DFT results

Ga2Ge7 (#11)
functional: DFT-r2SCAN
magnetic moment per atom: 0.00 μB per atom

zinc thioaluminate (ZnAl2S4) (#227), S vacancy defect (VS)
functional: DD-RSH-CAM
remark: further charges may be stable
(+2/0) thermodynamic transition level above the valence band edge: 2.41 eV
(+2/0) thermodynamic transition level below the conduction band edge: 1.45 eV

HgPbSe2 (#160)
functional: rVV10
volume per atom: 33.8 Å3/atom

Fe5Co2 (I4/mmm)
functional: DFT-r2SCAN
(ρλ)_max (worst transport axis): 13.4 ×10⁻¹⁶ Ω m²
transport spin polarization: 77 %

Rb3PbF7 (Cm)
functional: DFT-HSE06
theoretical Eg^dir: 5.07 eV
bandgap calculated with spin–orbit coupling (SOC): 4.98 eV
theoretical lowest direct energy gap with spin–orbit effects: 5.10 eV

mottramite (lead copper vanadate hydroxide)
functional: DFT-HSE06
theoretical Eg^dir: 3.69 eV
bandgap calculated with spin–orbit coupling (SOC): 3.67 eV

Al17W4 (#15)
functional: DFT-r2SCAN
volume per atom: 15.2 Å3/atom

CuMo2Nb (#40)
functional: PET-OMAD-S (machine-learned potential)
shear modulus (VRH average): 73.38 GPa
polycrystalline Young's modulus (Hill): 196.1 GPa
Poisson's ratio from the Hill-averaged bulk and shear moduli: 0.336
polycrystalline longitudinal sound velocity: 5.540 km/s
polycrystalline transverse sound velocity: 2.751 km/s
Debye temperature (elastic): 373.4 K

Au2Sc (#139)
functional: revPBE+D3
ΔEf: -0.86 eV/atom
measured: formation enthalpy = -250.2 kJ/mol (high-temperature direct synthesis calorimetry)

AlCsH8N4 (#85)
functional: r2SCAN+rVV10
Cs RMS displacement per axis at 0 K: 0.051 Å
Al RMS displacement per axis at 0 K: 0.056 Å
N RMS displacement per axis at 0 K: 0.081 Å
H RMS displacement per axis at 0 K: 0.151 Å

Gd5Rh3 (#193)
functional: DFT-r2SCAN
electronic density of states at the Fermi level N(EF): 0.59 per eV per atom

BaSe4Te (#15)
functional: DFT-HSE06
bandgap calculated with spin–orbit coupling (SOC): 0.00 eV

Fm-3m La(100) on I-4 Cu2ZnSnS4(100)
functional: r2SCAN+rVV10 with HSE06 band edges
remark: this method failed a lab check: a barrier's change between two metals on one substrate
n-type Schottky barrier height: 0.248 eV
p-type Schottky barrier height: 1.08 eV

In2N4ScY (#25), -1% [001] uniaxial strain
functional: GW (G₀W₀@HSE06)
theoretical Eg: 2.58 eV

O8Zn6Zr (#225)
functional: DFT-PBEsol
lowest zone-center optical phonon frequency (negative if imaginary): 40.24 cm^-1
signed birefringence (nε − nω): 0.000

Mn3CrO8 (R-3m)
functional: DFT-HSE06
largest absolute integrated magnetization in any Mn atomic sphere: 2.70 Bohr magnetons
largest absolute integrated magnetization in any Cr atomic sphere: 1.75 Bohr magnetons